Calculated properties

Compound, Symmetry, System, Theory, Remark, Result, lab value
tetragonal C3Mn4Sc, P4/mmm, "double counting: fixed, bands: pbesol, kelvin: 600", PBEsol+DMFT at 600 K with a fixed double counting, -, "smaller of the magnetic-ion shares of the valence and conduction band edge states in DMFT, taken as 0 when no gap exists or a wide band sets it 0.00 %", -
MgZnO2, Cmmm, -, DFT-PBEsol, -, average lattice thermal conductivity at 300 K 26.69 W/(m K); isotropic average of the lattice thermal conductivity tensor at 300 K in the absence of isotopic disorder 28.29 W/(m K), -
corundum-type Mg4Nb2O9, -, at 600 kelvin, DFT-r2SCAN, -, κ_L along a 3.8 W/(m K); phonon thermal conductivity along b 3.8 W/(m K); c-axis lattice thermal conductivity 3.8 W/(m K), -
LiScSeS, P3m1, -, r²SCAN+rVV10, -, enthalpy of formation -1.90 eV/atom, -
InGaZnO4 glass, -, "native Zn interstitial, averaged over sites", DFT-r2SCAN, the same calculation in HSE06 failed its lab check; a learned potential made the glass; only 1 of 6 sites gave a value, (0/2+) defect level above the top of the valence band 2.09 eV, -
hexagonal AuC2GaTi4, P-6m2, -, DFT-r2SCAN, -, elastic stiffness constant C11 304 GPa; elastic stiffness constant C12 95.8 GPa; elastic stiffness constant C13 84.1 GPa; elastic stiffness constant C33 302 GPa; elastic stiffness constant C44 71.2 GPa, -
tetragonal As3CsHg2Mg2, P-4m2, -, r²SCAN+rVV10, -, E_above_hull 58 meV atom⁻¹; cohesive energy 2.35 eV/atom; crystallographic density D_x 6.27 g/cm³; formation energy per atom including spin-orbit coupling -0.482 eV/atom, -
orthorhombic DyFe6Ga6, Immm, -, DFT-r2SCAN, -, density of states at the Fermi level 0.40 per eV per atom, -
cadmium silicon phosphide chalcopyrite, -, native P interstitial, DFT-HSE06, -, (+/2+) defect level above the top of the valence band 0.18 eV; (+/2+) defect level below the bottom of the conduction band 1.83 eV; (0/+) defect level above the top of the valence band 0.92 eV; (0/+) defect level below the bottom of the conduction band 1.09 eV; (−/0) defect level above the top of the valence band 1.42 eV; (−/0) defect level below the bottom of the conduction band 0.59 eV, -
BaSr2CaPd, P4/mmm, -, MACE-MPA-0 (machine-learned potential), -, bulk modulus B 19 GPa, -
Rb2MnSnS4, I-4, -, r²SCAN+rVV10, -, effective mass of electrons in the (001) plane 1.6 m₀; m_e* along c 4.4 m₀, -
rhombohedral C2MoSi, R3m, -, DFT-PBEsol, -, lowest optical phonon frequency at Γ (imaginary shown as negative) 134.2 1/cm, -
Na4Y3UTe8, R-3m, -, r²SCAN+rVV10, -, theoretical SOC-corrected band gap 0.20 eV, -
RbKCa2W2Re2O16, P2, -, DFT-r2SCAN, -, shear elastic modulus 22 GPa; modulus of elasticity 57 GPa, -
monoclinic CuO6PtW, Pc, -, r²SCAN+U, -, modulus of the Cu atomic spin moment with SO coupling 0.72 μB, -
triclinic HgS2Tl2, P-1, -, r²SCAN+rVV10, -, enthalpy of formation -0.31 eV/atom, -
monoclinic Au4Sr3Zn7, C2/m, -, DFT-r2SCAN, -, mean atomic volume 20.7 Å3/atom, -
monoclinic As2InRbZn, C2/m, -, DFT-HSE06, -, theoretical direct band gap 1.10 eV; theoretical SOC-corrected band gap 1.06 eV, -
rhombohedral HgI6K2U, R3, -, r²SCAN+U, -, net magnetization 0.20 Bohr magnetons per atom, -
"SiAlCaON glass (26.4 at.% Si, 7 at.% Al, 5.4 at.% Ca, 45.9 at.% O and 15.3 at.% N)", -, -, r²SCAN+rVV10, a learned potential made the glass, electronic contribution to the dielectric constant 2.86; static dielectric constant 7.19, -
tetragonal FeAl2O4 (iron aluminate), I4_1/amd, at 600 kelvin, r²SCAN+U, -, phonon frequency below which 50% of the heat is carried for a grain size of 100 nm 117 1/cm; phonon frequency below which 90% of the heat is carried for a grain size of 100 nm 428 1/cm, -
cubic GdB6 (gadolinium hexaboride), Pm-3m, -, DFT-r2SCAN, -, aggregate shear modulus 102 GPa; Young's modulus (isotropic average) 257 GPa; c11 487 GPa; c12 23.1 GPa; c13 23.1 GPa; c33 487 GPa, "Young's modulus = 209 GPa (polycrystal, 96.7% dense), C11 = 467 GPa (single crystal, 200 K, ultrasonic), C12 = 51 GPa (single crystal, 200 K, ultrasonic)"
tetragonal KLi2Mg2NaS8Si2, P-4, -, r²SCAN+rVV10, -, net magnetization 0.00 Bohr magnetons per atom, -
Ti3NbCo2, P4/mmm, -, DFT-r2SCAN, -, bulk modulus B 152 GPa, -
tetragonal CoLa2O10Ti3, I-4m2, -, r²SCAN+U, -, m_e* 0.69 m₀, -
rhombohedral Be2CsF8Sc, R-3, -, DFT-HSE06, -, theoretical band gap 8.55 eV, -
monoclinic Cu2O10P2U, C2/m, -, rVV10+U, "doubtful: the moment doesn't fit the electron count, so bands are partly filled on this k-mesh", largest local magnetic moment (spin contribution) 0.594 μB, -
cubic Fe3IrN, Pm-3m, -, DFT-r2SCAN, doubtful: two programs disagree under PBEsol, DOS within ~0.4 eV of E_F 0.713 states/eV per atom, -
trigonal CuGa3Sc2, P3m1, -, DFT-r2SCAN, -, shear elastic modulus 69.6 GPa; modulus of elasticity 168 GPa; Poisson ratio (ν) 0.20; crystallographic density D_x 5.84 g/cm³; bulk modulus under hydrostatic loading 92.9 GPa; A_U 0.13, -
orthorhombic Mn3MoNb3Ta3W2, Imm2, -, DFT-PBEsol, -, longitudinal wave velocity of the polycrystalline aggregate 5.372 km/s; transverse acoustic velocity v_T in polycrystalline form 2.781 km/s; θ_D from the mean sound velocity 373.8 K, -
L12 Rh3V, -, +1.2% axial strain in the [001] direction, DFT-PBEsol, -, DOS within ~0.2 eV of E_F 0.592 states/eV per atom; mean Fermi speed 4.859 10⁵ m/s; strain energy 1.933 meV atom⁻¹; axial stress under uniaxial loading (tensile positive) 3.987 GPa, -
tetragonal Ca2YZn3 (110) surface, P4/mmm, thickness t = 10.1 Å, DFT-r2SCAN, -, DOS within ~0.2 eV of E_F 0.671 states/eV per atom, -